brookite (titanium(IV) oxide), -1.6% axial strain in the [001] direction by r2SCAN => calculated direct band gap 2.724 eV; vs observed: unstrained TiO2 (brookite, Pbca): band gap 3.0 eV
InYBa₂Te₅ [Cmc2₁] by HSE06 + SOC => undoped electrical conductivity over relaxation time at 600 K 5.4e-05 ×10¹⁸ per Ω m s, undoped electrical conductivity over relaxation time at 900 K 0.0042 ×10¹⁸ per Ω m s
Ta₂Ca₄O₉ [P2₁/c], Ti-on-Ta substitution (Ti_Ta), Wyck. 4e, frac. coords [0.33, 0.51, 0.16] by r2SCAN with HSE06 band edges => ZPL (e⁻ capture at q = 0) 4.41 eV, structural relaxation energy after a defect of charge 0 captures an electron 1.47 eV, mean phonon energy Eph for capture of an electron by the 0 charge state 56 meV, lower-bound estimate of the Huang–Rhys parameter S for electron trapping in charge state 0 26.1, classical barrier for nonradiative electron capture in the 0 charge state 1.48 eV, emission peak energy for radiative electron capture in charge state 0 2.95 eV
TiSi/GaP (001) Schottky junction by r2SCAN with HSE06 band edges (remark: this method failed a lab check: a barrier's change between two contacts on one III–V crystal; this method failed a lab check: a barrier's change between two nitrides or other such compounds on Si or Ge) => Schottky barrier to the conduction band 1.07 eV, Schottky barrier to the valence band 1.16 eV
CaMgSi2O6 [C2/c] by r2SCAN (remark: without LO-TO splitting) => highest phonon wavenumber at q = 0 (without LO–TO splitting) 1039 cm-1; vs observed: highest zone-centre phonon 1074 cm⁻¹ (powder, FTIR absorption peak)
RhPdCuS₄ [Imma] by r2SCAN => electric field gradient (EFG) Vzz at copper nuclei -0.58 ×10²¹ V/m², EFG asymmetry (Cu) 0.30, magnitude of e²qQ/h at the Cu site 3.09 MHz, highest Cu NQR frequency 1.57 MHz, electric field gradient (EFG) Vzz at rhodium nuclei -4.36 ×10²¹ V/m², EFG asymmetry (Rh) 0.31
Y5PtZn4 [P4/mmm], (110) surface, 5.0 Å film by r2SCAN => electronic DOS in a window of about ±0.2 eV centered on the Fermi energy 1.202 states/eV per atom
BeRb₄P₂ [R3̄m], (112̄0) face, 8.6 Å slab by PBEsol => CBM depth below vacuum 2.22 eV
Mo2GaC MAX phase [P63/mmc], at 300 K by r2SCAN => median MFP of heat-carrying phonons 12 nm, median vg of heat-carrying phonons 2.5 km s⁻¹, median heat-carrier lifetime 5.4 ps
BaGe/β-Ga₂O₃ (001) Schottky junction by r2SCAN => energy per unit interface area -1.97 J/m^2
AlMgNaCl₆ [P3̄1c] by r2SCAN => energy above hull (E_hull) 25 meV atom⁻¹, cohesive energy (E_coh) 3.56 eV per atom, volumetric mass density 2.32 g/cc
Al₂GeTe [I4̄2d] by an optimally tuned hybrid (PBE-based) => tuned short-range exact-exchange mixing parameter 26.7 %, second central moment of the Wannier function used in the tuning procedure 4.01 Å²
ordered ZnTe₀.₂₅Se₀.₇₅ [P4̄3m], Se on the Zn site (Se_Zn) by HSE06 => transition level ε(2+/+) measured from the VBM 0.12 eV, transition level ε(2+/+) measured down from the CBM 2.01 eV, transition level ε(+/0) measured from the VBM 0.37 eV, donor ionization energy (+/0) 1.76 eV, transition level ε(0/2-) measured from the VBM 1.59 eV, transition level ε(0/2-) measured down from the CBM 0.54 eV
Zn₄HgTe₄S [I4̄] by PBEsol => calculated Eg 0.85 eV
Ni1.75Mg0.25GeO4 [Fd-3m], random alloy by r2SCAN+U => site-averaged size of the atomic-sphere spin moment on nickel 1.70 μ_B, site-averaged size of the atomic-sphere spin moment on oxygen 0.06 μ_B
RTP [Pna2₁], H at an interstitial site (Hᵢ) by r2SCAN with HSE06 band edges => spectral width of the emission at T = 300 K (h⁺ capture, initial q = 0) 0.56 eV
Mg30CoSnO32 [P4/mmm] by HSE06 => calculated Eg 2.25 eV
Ag2GeSn [P4/mmm] by PBEsol => intrinsic resistivity at 300 K 13.2 μΩ-cm
SnRhTi₂ [P4/mmm] by r2SCAN => ρλ along the worst axis 30.8 ×10⁻¹⁶ Ω m²
CuErO₂ [P6₃/mmc] by HSE06 (remark: 4f levels left out) => calculated direct band gap 4.09 eV
amorphous Ti91Ta9 oxide by r2SCAN+rVV10 (remark: a learned potential made the glass; this method failed its lab check; its conductivities tend to be low) => harmonic Allen-Feldman heat conductivity at 300 K 1.14 W/mK, heat diffusivity at 300 K 0.431 mm²/s
wolframite-type nickel(II) molybdate, (001) in-plane biaxial strain of -2% by r2SCAN (remark: not the ground state) => largest local spin magnetic moment μ_spin 1.629 μ_B, E_strain 7.757 meV atom⁻¹, mean in-plane normal stress in the tension-positive convention -6.053 GPa; vs observed: unstrained NiMoO4 (C2/m): ordered moment 1.62 μB (for Ni, 1.5 K, neutron powder diffraction)
SnCaSiO₅ [C2/c], 119Sn nuclear gamma resonance (NGR) spectrum by r2SCAN => Sn isomer shift relative to CaSnO₃ or SnO₂ 0.00 mm/s, QS(Sn) 1.52 mm/s, electric field gradient (EFG) Vzz at tin nuclei -18.3 ×10²¹ V/m², EFG asymmetry (Sn) 0.12
Zn₃NiSr₂Ge₄ [P4̄m2] by r2SCAN => mean Sr Bader volume 18.5 Å3, mean Ni Bader volume 16.4 Å3, mean Zn Bader volume 16.5 Å3, mean Ge Bader volume 22.9 Å3
MgPdF4 [Cmmm] by HSE06 (remark: doubtful: it includes the strain energy of another functional's geometry) => ΔHf -2.33 eV per atom
aluminium monoselenide [P6₃/mmc] by r2SCAN+rVV10 shifted to the HSE06 gap => ordinary index no at 589 nm (E ⊥ c) 2.73, refractive index at 589 nm for light polarized along c 2.57
Sn₂CrF₆ [C2/c] by r2SCAN+U+rVV10 => hole effective mass mh* at 3° to the [101̄] axis 4.7 m_e
Ra₂CmTaO₆ [Fm3̄m] by r2SCAN shifted to the HSE06 gap => lowest photon energy with direct absorption coefficient α_dir ≥ 10 μm⁻¹ 4.86 eV, α_dir(589 nm) 0.00 per μm, photovoltaic efficiency limit of a 0.5 μm film from direct optical transitions 0.0 %
TaV4Fe5 [P4/mmm] by r2SCAN => Fermi-level DOS including spin-orbit effects 0.76 per eV per atom, E_coh (SOC) 4.95 eV per atom
Sr2SiS4 [Pnma] by r2SCAN => mean Sr Bader volume 19.7 Å3, mean Si Bader volume 5.3 Å3, mean S Bader volume 31.6 Å3
Y₂TeO₆ [P2₁2₁2₁] by DD-RSH-CAM with spin-orbit coupling => calculated Eg 6.92 eV
MnCuBi₂O₆ [C2] by r2SCAN+U and HSE06 => low-frequency dielectric constant 39.4